Computed values

r2SCAN+rVV10 with HSE06 band edges gives S vacancy in Sc2TeS2 (Immm) (in the growth that favours it most) (remark: further charges may be stable) a defect formation energy ΔH_D,q (q = +2, E_F = E_V) of 0.45 eV, a defect formation energy ΔH_D,q (q = +1, E_F = E_V) of 1.31 eV and a defect formation energy ΔH_D,q (q = 0, E_F = E_V) of 2.54 eV.
r2SCAN meta-GGA gives Y2ScPt2In3 (#38) a mean net atomic charge of Y from Bader analysis of 1.68 e, a mean net atomic charge of Sc from Bader analysis of 1.61 e, a mean net atomic charge of Pt from Bader analysis of -1.83 e and a mean net atomic charge of In from Bader analysis of -0.44 e.
r2SCAN + spin-orbit coupling predicts that wolframite-type GaNbO4 has a r²SCAN bandgap including SOC of 3.59 eV.
HSE06 hybrid DFT gives Cs2Er2NpSe6 (#12) (remark: 4f levels left out) a computed direct band gap of 2.55 eV.
r2SCAN meta-GGA predicts that Y2IrNiB2N2 (#115) has a mean density of states in a window of roughly ±0.2 eV centred on E_F of 0.311 states/eV per atom.
PET-OMat-S (machine-learned potential) gives Ba2CuAg (R3m) a lowest ω_opt(Γ) (< 0 if imaginary) of 50.58 cm⁻¹.
r2SCAN+rVV10 predicts that a Co(0001) coating on rock salt-structured MgO(110) has a separation between the metal and substrate slabs of 2.16 Å.
r2SCAN+rVV10 predicts that Pt3Bi4Te2 (P31m) has a bulk modulus B of 53 GPa.
r2SCAN+rVV10 predicts that Mg3BiSb (#156) has a formation energy from the elements of -0.40 eV atom⁻¹.
Experiment gives BaO (Fm-3m) a thermal conductivity of 2.3 W/(m K) (300 K), a thermal conductivity of 3 W/(m K) (ceramic, 298 K) and a thermal conductivity of 3 W/(m K) (300 K, experimental value quoted from Landolt-Börnstein). PET-OMAD-S+D3(BJ) (machine-learned potential) gives BaO (P63/mmc) a lowest ω_opt(Γ) (< 0 if imaginary) of 68.64 cm⁻¹, an isotropic average of the lattice thermal conductivity tensor at 300 K of 5.891 W/(m·K), a lattice thermal conductivity κ_⊥ (normal to c) at 300 K of 5.389 W/(m·K), a lattice thermal conductivity parallel to c (300 K) of 6.893 W/(m·K) and a directionally averaged lattice thermal conductivity at 300 K without isotope scattering of 5.905 W/(m·K).
r2SCAN+rVV10 predicts that CeTeCl (#62) has a spacing between the uppermost valence band and the next one of like spin of 0.00 eV.
HSE06 with r2SCAN's spin-orbit shift gives the PtSeS/InSe vdW heterojunction a computed band gap of InSe of 2.39 eV and a computed band gap of PtSeS of 2.11 eV.
r2SCAN + spin-orbit coupling gives Rb2U3O8(IO3)4 (P-1) an energy separation of the spin-split valence bands of 0.00 meV, a coefficient α of the SOC-induced valence-band spin splitting of 0.00 eV Å, an energy separation of the spin-split conduction bands of 0.00 meV and a spin-splitting coefficient α for conduction electrons of 0.00 eV Å.
r2SCAN+rVV10 shifted to the HSE06 gap gives Rb3Sc3US8 (#166) a long-wavelength refractive index of 2.18, an ε_∞ of 4.76, a refractive index at 589 nm of 2.31, a birefringence in the long-wavelength limit of 0.185, a Δn at 589 nm of 0.289 and a threshold energy for direct absorption of 1 per micrometer of 2.40 eV.
r2SCAN+rVV10 gives RbTl3Br6 (#14) a mean atomic volume of 34.9 Å³/atom.
r2SCAN+rVV10 predicts that CeO2(111) covered by Cd(0001) (remark: this method failed a lab check: work of separation) has a work of separation per unit area of 0.761 J/m².
r2SCAN+rVV10 predicts that Y4NiTe2Se (#10) has a minimum Y–Ni interatomic distance of 2.72 Å, a minimum Y–Se interatomic distance of 2.88 Å and a minimum Y–Te interatomic distance of 3.05 Å.
r2SCAN+U+rVV10 gives CsHg2MnI8 (#2) a magnitude of the Mn spin magnetic moment with spin-orbit coupling of 4.46 μ_B and a net spin moment with SOC of 4.26 μB per formula unit.
rVV10 gives 3R-TaS2 (R3m) (-3% uniaxial strain along [0001]) a mean density of states in a window of roughly ±0.2 eV centred on E_F of 0.830 states/eV per atom, a mean magnitude of the group velocity on the Fermi surface of 2.493 10⁵ m/s, a strain energy of 3.547 meV/atom and a σ_uniaxial (tensile > 0) of -2.029 GPa.
r2SCAN+rVV10 gives Ni7SbAs2 (#185) a mean atomic volume of 12.5 Å³/atom.
HSE06 hybrid DFT predicts that anti-Ruddlesden-Popper Ca4P2O has an ε_∞ of 6.22, an optical refractive index of 2.49, a birefringence magnitude of 0.077, a R (below E_g) of 0.183 and an electronic dipole polarizability of 22.9 Å³ per formula unit.
PBEsol+U gives Ba2CuO3 (#71) a static k value of 19.8.
HSE06 hybrid DFT predicts that a chlorine atom occupying an oxygen lattice site in SrBi6O4(PO4)4 (#2) (site 2i at 0.32 0.91 0.9) (remark: further charges may be stable) has an ε(1−/1+) − E_v of 4.07 eV and an E_c − ε(1−/1+) of 0.86 eV.
r2SCAN meta-GGA predicts that MgHfPd (P4/nmm) has a hafnium 5d density of states at the Fermi energy per eV per hafnium atom of 0.67 and a palladium 4d density of states at the Fermi energy per eV per palladium atom of 0.14.
PET-MAD-S 1.6+D3(BJ) (machine-learned potential) predicts that Cd2Hg3STe4 (#8) (-2.4% uniaxial strain along [010], other dimensions held) (remark: without LO-TO splitting) has a highest Γ-point phonon frequency of 264 cm⁻¹.
r2SCAN+rVV10 predicts that Ba2SrIr (#71) has a basal spacing of the crystal of 6.68 Å and a closest interlayer contact distance of 4.63 Å.
r2SCAN meta-GGA gives ThCoSn (#129) a shear modulus of 39 GPa and a Young's modulus E of 101 GPa.
r2SCAN+rVV10 shifted to the HSE06 gap gives CsLiSe (#129) a n_⊥c (λ = 589 nm) of 2.13 and a n (E ∥ c, λ = 589 nm) of 2.12.
r2SCAN meta-GGA predicts that K2CaSi4O10 (P-1) has a mean net atomic charge of K from Bader analysis of 0.88 e, a mean net atomic charge of Ca from Bader analysis of 1.63 e, a mean net atomic charge of Si from Bader analysis of 3.33 e and a mean net atomic charge of O from Bader analysis of -1.67 e.
r2SCAN+U predicts that Fe3O2(BO3) (P2/m) has a Fe 3d orbital occupancy per atom of 6.0, a centroid of the occupied Fe 3d PDOS (E_VBM = 0) of -4.59 eV, a B 2p orbital occupancy per atom of 1.0, a centroid of the occupied B 2p PDOS (E_VBM = 0) of -6.42 eV, an O 2p orbital occupancy per atom of 5.1 and a centroid of the occupied O 2p PDOS (E_VBM = 0) of -4.66 eV.
r2SCAN meta-GGA predicts that YGaO3 (#15) (at 300 K) has an intragrain lattice thermal conductivity along a for a grain size of 100 nm of 3.6 W/(m·K), a b-axis lattice thermal conductivity of a single 100 nm grain of 3.0 W/(m·K) and a c-axis lattice thermal conductivity of a single 100 nm grain of 4.9 W/(m·K).
GAM gives ordered Cs0.5Rb0.5O (#20) a CBM effective mass of 1.30 m_0.